Simulation summary

compound, symmetry, case, method, remark, result, measured
InCuSr2O3S, P4/nmm, -, DFT-HSE06, -, computed smallest direct gap 2.001 eV, "band gap 2.29 eV (powder, diffuse reflectance)"
N3SO2F, Cc, at 1.5 GPa, r2SCAN+D3(BJ), -, atomic volume 12.7 Å^3/atom, -
Ga4Sb3As, P-43m, -, HSE06 + SOC, -, intrinsic S at T = 300 K (DOS scattering model) -424 μV K⁻¹; intrinsic S at T = 600 K (DOS scattering model) -244 μV K⁻¹; intrinsic S at T = 900 K (DOS scattering model) -180 μV K⁻¹, -
h-BN, P63/mmc, B–vacancy complex (BN–VN), DFT-HSE06, B_N–v_N(-2) has rearranged away from the named sites, association energy for (B(N)–V(N))^{-2} formed from B(N)^{-1} + V(N)^{-1} (positive if bound) 0.97 eV, -
SnSrO3, R-3, -, DFT-HSE06, -, computed Eg 4.55 eV, "SnSrO3 (Pnma): optical gap 3.88 eV (298 K, direct allowed, undoped sample, UV-visible absorption)"
Pt2Nb3B7, P-3m1, (10-19) slab, DFT-r2SCAN, -, workfunction 4.75 eV, -
AlCo5, Amm2, -, GAM, -, electronic density of states near the Fermi level (within about 0.4 eV) 1.097 states/eV per atom; spin polarization near the Fermi level -71.77 %; largest on-site spin moment 1.778 μ_B, -
CuPd7, Fm-3m, (100) slab, DFT-r2SCAN, -, surface energy γ 1.77 J m⁻², -
InPdNiSc, F-43m, -, DFT-r2SCAN, -, atomic volume 16.3 Å^3/atom, -
Y5GeAs4, I4/m, -, DFT-r2SCAN, -, computed Eg 0.00 eV, -
Cu3Si, Pm-3n, -, DFT-r2SCAN, -, elastic constant C11 317 GPa; elastic constant C12 87.1 GPa; elastic constant C44 14.0 GPa, -
MnAgAu2, I-4m2, -, DFT-r2SCAN, -, N(EF) with SOC 0.31 per eV per atom, -
WCs2OCl5, I4mm, -, HSEsol, -, computed Eg 0.00 eV, -
LaAgCdSb2, P3m1, -, PET-OMAD-S (machine-learned potential), -, frequency of the lowest Γ-point optical mode (negative values denote imaginary frequencies) 41.94 cm⁻¹, -
Cu2Ti3O8, C2/m, "(111) surface, ending in O over CuTiO2, from the bulk band edges", DFT-r2SCAN, -, surface electron affinity (EA) 5.61 eV, -
MgAgInGa, R3m, -, DFT-r2SCAN, -, average QTAIM atomic volume of Mg 7.2 Å^3; average QTAIM atomic volume of Ag 25.5 Å^3; average QTAIM atomic volume of In 27.8 Å^3; average QTAIM atomic volume of Ga 23.1 Å^3, -
zircon-type VTmO4, -, "(110) slab, outermost layer 2 O, subsurface TmV", DFT-r2SCAN, 4f levels left out, filled surface-state level above Ev 0.35 eV; direction-averaged surface stress (tensile positive) 1.9 N/m, -
cubic Gd2O3(110) on cubic Cu3VS4(110), -, -, r2SCAN+rVV10, -, work of separation W_sep 1.12 J m⁻²; shortest nearest-neighbor distance across the interface 1.84 Å; interface dipole (ID) -1.44 eV, -
hexagonal YCu5(10-10) on orthorhombic MgSiN2(120), -, -, r2SCAN+rVV10, -, shortest nearest-neighbor distance across the interface 2.23 Å; interface dipole (ID) -0.39 eV, -
infinite-layer CoCaO2, P4/mmm, at 4 GPa, DFT-r2SCAN, -, atomic volume 11.2 Å^3/atom, -
BiSbTeO6, P-31c, -, DFT-r2SCAN, -, Vzz at the Bi nucleus -3.77 ×10²¹ V/m²; η of the EFG at Bi 0.00; modulus of the bismuth nuclear quadrupole coupling e²Qq/h 38.5 MHz; highest NQR transition frequency for Bi 6.41 MHz; Vzz at the Sb nucleus 5.10 ×10²¹ V/m²; η of the EFG at Sb 0.00, -
NiCoPd2Ca2P4, C222, -, PET-OMat-S (machine-learned potential), -, E_form -0.80 eV/atom, -
GaAgSTe, Cc, -, GW (G0W0 from r2SCAN), -, computed Eg 1.64 eV, -
AlHg2AgSe2S2, Cm, -, HISS, -, conduction-band effective mass 0.17 m_e, -
monoclinic Al2O3(100)/tetragonal LaSF(001), -, -, r2SCAN+rVV10 with HSE06 band edges, -, band offset VBM(Al2O3) − VBM(LaSF) -0.82 eV; band offset CBM(Al2O3) − CBM(LaSF) 3.46 eV, -
CrMnCoO4, P4122, -, r2SCAN+U, -, average self-force constant of Co 180 N/m; average self-force constant of Mn 323 N/m; average self-force constant of Cr 378 N/m; average self-force constant of O 216 N/m, -
CoGe, Pnma, -, DFT-HSE06, -, electronic density of states near the Fermi level (within about 0.2 eV) 0.516 states/eV per atom, -
rock-salt HfN, -, -, DFT-r2SCAN, -, atomic volume 11.6 Å^3/atom, volume 11.53 Å³/atom (diffraction)
In5S5Br, Pmn21, at T = 300 K, DFT-r2SCAN, -, cubic anharmonicity of the forces at classical thermal amplitudes as a percentage of the harmonic term 20; % of heat-carrying phonon scattering from 4ph processes 22; 100 × κC/(κP + κC) 33, -
Zn3O2, I-4m2, -, DFT-r2SCAN, -, net spin moment 0.00 Bohr magnetons per atom, -
RhMoNb2, P4/mmm, -, DFT-r2SCAN, -, imaginary part of the interband dielectric function at 3 eV 21; imaginary part of the interband dielectric function at 5 eV 15, -
In5LaSr4, P4/mmm, -, DFT-r2SCAN, -, strontium 4d density of states at the Fermi energy per eV per strontium atom 0.34; lanthanum 5d density of states at the Fermi energy per eV per lanthanum atom 0.57; lanthanum 4f density of states at the Fermi energy per eV per lanthanum atom 0.079; indium 5s density of states at the Fermi energy per eV per indium atom 0.040; indium 5p density of states at the Fermi energy per eV per indium atom 0.48, -